## K₂BaSnSe₄ in I4̄2m
r2SCAN results
volume per atom: 31 Å³ per atom

## RbY₂H₇ in Cmmm
PBE results
crystal density: 2.73 g cm⁻³
signed distance to the hull of all other phases (positive above): 146 meV per atom
E_coh per atom: 2.88 eV atom⁻¹

## rock-salt AlAs in Fm-3m
GFN1-xTB (tight binding) results
remark: without LO-TO splitting
highest-frequency Γ mode without LO–TO splitting: 231 1/cm
measured: AlAs (zinc blende, F-43m): highest zone-centre phonon 363 cm⁻¹ (Raman)

## scheelite-type lead molybdate
LDA results
volume per atom: 14 Å³ per atom
measured: volume 14.90 Å³/atom (diffraction)

## HfRuTiN₃ in Imm2
PBE results
calculated band gap: 0.0 eV

## NbOBr₃ (niobium oxytribromide) in P4̄2₁m
r2SCAN+rVV10 results
volume per atom: 26 Å³ per atom

## Ca2Fe2N3 in C2/m
r2SCAN results
volume per atom: 13 Å³ per atom

## K2AgCuF6 in P4/mbm
HSE06 results
calculated smallest direct band-gap energy Eg,dir: 0.90 eV

## Pd2GeSi in P4/mmm
PBEsol results
ΔHf: -0.4 eV atom⁻¹

## NiMn₂WO₆ in R3
PBE results
volume per atom: 11 Å³ per atom

## testibiopalladite (PdSbTe)
r2SCAN results
calculated band gap: 0.0 eV
measured: PdSbTe (cobaltite type): band gap 0 eV (a metal, no gap)

## CsVO3 in Pbcm
r2SCAN results
crystal density: 3.97 g cm⁻³
signed distance to the hull of all other phases (positive above): -24 meV per atom
E_coh per atom: 5.33 eV atom⁻¹

## bcc rubidium
r2SCAN results
density of states N(E) averaged over approximately EF ± 0.2 eV: 0.826 states/eV per atom
mean magnitude of the group velocity on the Fermi surface: 8.181 10⁵ m/s
Drude plasma energy ħω_p averaged over directions: 3.809 eV
mean ρ0 × λ over crystal directions: 26.63 10⁻¹⁶ Ω m²
measured: plasma energy 3.65 eV (from optical plasma edge, core polarisation neglected)

## Nb₂NF₇ in C2/m
r2SCAN+D4 results
net spin moment: 0.0 Bohr magnetons per atom

## Mn₂CrOsO₆ in R3
r2SCAN+U results
net spin moment: 1.0 Bohr magnetons per atom

## AlB₂N₂P in P3m1, biaxially strained by -0.75% in the (0001) plane
r2SCAN results
lattice parameter along the a axis: 2.965 Å
unit-cell parameter c: 7.438 Å
crystal density: 3.155 g cm⁻³
mean distance to the closest neighbouring atom: 1.652 Å
minimum first-shell coordination distance d_min of N: 1.525 Å
maximum first-shell bond length around nitrogen: 1.572 Å

## GaB2N2P in I-4m2, +3.6% biaxial strain in the (001) plane, other dimensions held
PBEsol results
mean distance to the closest neighbouring atom: 1.822 Å
minimum first-shell coordination distance d_min of P: 1.944 Å
maximum first-shell bond length around phosphorus: 1.944 Å

## MnRu₂O₆ in P3̄1m
r2SCAN+U results
ΔHf: -1.4 eV atom⁻¹

## K₂CdF₄ in I4/mmm, temperature: 300
PET-OMAD, anharmonic (SCPH), static frequency at 300 K (on a structure that the potential relaxed and DFT didn't) results
static-limit frequency of the softest q = 0 optical phonon at 300 K from SCPH with a machine-learned force field: 57 1/cm

## Ru: the Ru(0001) surface with 3 N and 2 H added, structure 81ba6e
PBEsol results
ΔE vs. initial structure: -1.26 eV

## RbLuSe₂ in R3̄m, (112̄0) face, d_slab = 8.3 Å
PBEsol results
remark: doubtful: it includes the strain energy of another functional's geometry
surface formation energy: 0.5 J/m^2

## Pt₃Al₅Si in Imm2
r2SCAN results
minimum plasma energy over polarizations: 6.56 eV
flat-surface solar absorptance: 21 %
plasmonic figure of merit −ε′/ε″ at 633 nm: 3.34
optical reflectance for 633 nm light: 87 %
visible light transmission (VLT) at 10 nm film thickness: 60 %
absolute reflectance anisotropy between polarizations at 633 nm: 1 points

## Sr₂CaSnSe₄ in Cm
r2SCAN results
ΔHf: -1.9 eV atom⁻¹

## NiCuBe₃Zn in R3m
phonons alone in r2SCAN, at 300 K results
electronic mean free path ℓ at T = 300 K calculated with r²SCAN: 9.5 nm